Computed values

r2SCAN meta-GGA gives BaNiGa [P213] an unscreened free-carrier plasma energy ħω_p of 2.84 eV, a ħω of the lowest plasmon of 10.65 eV, a localized surface plasmon resonance quality factor −ε_1/ε_2 at 633 nm of 0.02, an α_s (opaque sample) of 48 %, a luminous transmittance T_lum for a 10 nm thin film of 27 % and an average imaginary part of the interband relative permittivity (800–2500 nm) of 19. HSE06 hybrid DFT gives Sr₄Sb₆O₁₉ [I4₁/amd, no. 141] a calculated minimum direct band gap of 2.94 eV. HSE06 with spin–orbit coupling predicts that electrons as charge carriers in AlSiS [R3̄m, no. 166] has a max. power factor/τ (T = 300 K) of 13 ×10¹⁰ W/(m K² s), a max. power factor/τ (T = 600 K) of 32 ×10¹⁰ W/(m K² s) and a max. power factor/τ (T = 900 K) of 54 ×10¹⁰ W/(m K² s). r2SCAN meta-GGA predicts that OsCa₂IO₆ [C2/m, no. 12] has an effective mass of electrons of 1.50 m0. HSE06 with spin–orbit coupling predicts that ZnTe/Zn0.4375Mg0.5625Te on ZnTe(001) has an E_c(Zn₀.₄₃₇₅Mg₀.₅₆₂₅Te) - E_c(ZnTe) of 0.127 eV, an E_v(ZnTe) - E_v(Zn₀.₄₃₇₅Mg₀.₅₆₂₅Te) of 0.365 eV, a calculated bandgap of ZnTe of 1.99 eV and a calculated bandgap of Zn₀.₄₃₇₅Mg₀.₅₆₂₅Te of 2.48 eV. rev-vdW-DF2 predicts that RbCsPtF6 [P312] has a calculated band gap of 2.71 eV. r2SCAN meta-GGA predicts that AlCu₇Y₂ [P4̄m2, no. 115] has an unscreened free-carrier plasma energy ħω_p of 5.34 eV, a lowest bare plasma energy over all polarisations of 4.07 eV, a ħω of the lowest plasmon of 12.82 eV, a localized surface plasmon resonance quality factor −ε_1/ε_2 at 633 nm of 1.3, an α_s (opaque sample) of 27 % and a luminous transmittance T_lum for a 10 nm thin film of 41 %. r2SCAN meta-GGA predicts that GaNi₆Ge [Fm3̄m, no. 225] has a single-crystal elastic constant C11 of 303 GPa, a single-crystal elastic constant C12 of 162 GPa and a single-crystal elastic constant C44 of 125 GPa. r2SCAN+U predicts that HfMnO₃ [R3c, no. 161] has a D_calc of 7.76 g/cm3 and a decomposition energy ΔE_d (compound minus competing phases) of 15 meV atom⁻¹. r2SCAN meta-GGA predicts that CmRuCu [Imma] has a principal EFG component V_zz at the Ru site of -5.01 ×10²¹ V/m², a Ru-site field-gradient asymmetry parameter of 0.11, a magnitude of the Ru quadrupole coupling constant of 55.8 MHz, a highest zero-field quadrupole resonance frequency of the Ru nuclei of 16.7 MHz, a principal EFG component V_zz at the Cu site of -5.47 ×10²¹ V/m² and a Cu-site field-gradient asymmetry parameter of 0.01. r2SCAN meta-GGA gives Cd2SiAs4 [Pnma] a hole polaron binding energy (Fröhlich model) of 6 meV and an electron Fröhlich polaron binding energy of 5 meV. r2SCAN meta-GGA predicts that SnMnAgSe₄ [Imma, no. 74] has an RMS atomic displacement (Ag, a axis, 298 K) of 0.155 Å, an RMS atomic displacement (Ag, b axis, 298 K) of 0.128 Å, a 298 K rms displacement ⟨u_c²⟩^(1/2) of silver atoms of 0.142 Å, an RMS atomic displacement (Mn, a axis, 298 K) of 0.112 Å, an RMS atomic displacement (Mn, b axis, 298 K) of 0.118 Å and a 298 K rms displacement ⟨u_c²⟩^(1/2) of manganese atoms of 0.110 Å. r2SCAN meta-GGA gives hibonite (Al₁₂CaO₁₉) a principal EFG component V_zz at the Ca site of -0.94 ×10²¹ V/m², a Ca-site field-gradient asymmetry parameter of 0.00, a magnitude of the Ca quadrupole coupling constant of 0.927 MHz and a highest zero-field quadrupole resonance frequency of the Ca nuclei of 0.199 MHz. HSEsol gives VAgK₂S₄ [Fddd, no. 70] a calculated minimum direct band gap of 2.43 eV. HSE06 hybrid DFT predicts that the (100) surface of LiAlCl4 [P21/c] (ending in Cl over Li, from the bulk band edges) has a surface IP of 8.88 eV. r2SCAN meta-GGA gives InIr₂Ta₂Sb [I4̄2d, no. 122] (at 600 K) a κ_L of 7.8 W/(m K), a lattice thermal conductivity without isotope scattering of 7.8 W/(m K), a κ_L at 100 nm grain size of 5.2 W/(m K), a lattice thermal diffusivity α_L of 3.8 mm²/s, an isochoric heat capacity per unit volume of 2.07 MJ/(m³ K) and an anharmonic linewidth/frequency (heat-capacity-weighted, %) of 0.79. r2SCAN meta-GGA predicts that BaSrPt2Ga2 [P-3m1] has a hyperbolic bandwidth of 0.16 eV and an average imaginary part of the interband relative permittivity (800–2500 nm) of 25. r2SCAN+rVV10 predicts that Y₄GeBi₂Se [P2/m, no. 10] has a nearest-neighbour bond length d(Y–Ge) of 2.90 Å, a nearest-neighbour bond length d(Y–Se) of 2.97 Å and a nearest-neighbour bond length d(Y–Bi) of 3.08 Å. r2SCAN+rVV10 predicts that C₆H₁₃O₃P [P2₁/m, no. 11] has an effective mass of electrons of 0.86 m0. r2SCAN+rVV10 with HSE06 band edges predicts that In vacancy in LiInSe2 [Pna21] (remark: further charges may be stable) has a luminescence band width at room temperature for capture of an electron by the defect with charge +2 of 0.45 eV. r2SCAN meta-GGA gives Ga₄AuIr₃Y₂ [P4̄m2, no. 115] a reflectance at 450 nm of 56 %, a reflectance at 550 nm of 50 %, a reflectance at 633 nm of 55 % and a reflectance at 650 nm of 57 %. r2SCAN meta-GGA gives InLa₆Ge₂S₁₄ [P3, no. 143] an electronic DOS at the Fermi energy of 0.17 per eV per atom. r2SCAN+rVV10 gives Ag₂Sr₆NS [P2₁/c, no. 14] a principal EFG component V_zz at the Ag site of -4.13 ×10²¹ V/m², an Ag-site field-gradient asymmetry parameter of 0.55, a principal EFG component V_zz at the N site of -0.47 ×10²¹ V/m², a N-site field-gradient asymmetry parameter of 0.60, a magnitude of the N quadrupole coupling constant of 0.234 MHz and a highest zero-field quadrupole resonance frequency of the N nuclei of 0.211 MHz. r2SCAN+rVV10 predicts that KYGeS4 [P21] (at 300 K) has a frequency below which phonons contribute 50% of κ_L in 100 nm grains of 44 cm-1 and a frequency below which phonons contribute 90% of κ_L in 100 nm grains of 168 cm-1. In the lab, InCuS2 (I-42d) shows a formation enthalpy of -221.7 kJ/mol. r2SCAN meta-GGA gives InCuS₂ [Pna2₁, no. 33] an E_f of -0.64 eV per atom. r2SCAN+rVV10 gives C₇H₁₁N₃O₂S [P1̄, no. 2] an incompressibility of 16 GPa. r2SCAN meta-GGA predicts that MgBaO₂ [P3₁21, no. 152] has a max. EO coefficient r_ij of 3.64 pm/V, a maximum n³r of 22.6 pm/V and a max. EO figure of merit n³r/ε_r (ε_r parallel to the field) of 1.93 pm/V. r2SCAN with HSE06 band edges predicts that Ag vacancy in Ag2SnGeS4 [Pmn21] has an acceptor level (0/-) above E_v of 0.03 eV and an acceptor level (0/-) below E_c of 2.16 eV. r2SCAN meta-GGA predicts that RuNi₄Hf [F4̄3m, no. 216] has an incompressibility of 212 GPa. r2SCAN meta-GGA gives the (112̄0) face of Ga₂Pd₂ScY [P3̄m1, no. 164] (8.8 Å film) a surface formation energy of 1.61 J m⁻². As measured, NdB6 (Pm-3m) has a C44 of 59 GPa (single crystal, 200 K, ultrasonic). BLYP gives NdB6 [Pm-3m] a C33 of 437 GPa, a C44 of 66.9 GPa and a C66 of 66.9 GPa. r2SCAN, from the Fermi surface gives HfZr2As2Te2 [R-3m] a mean plasma frequency of 3.05 eV.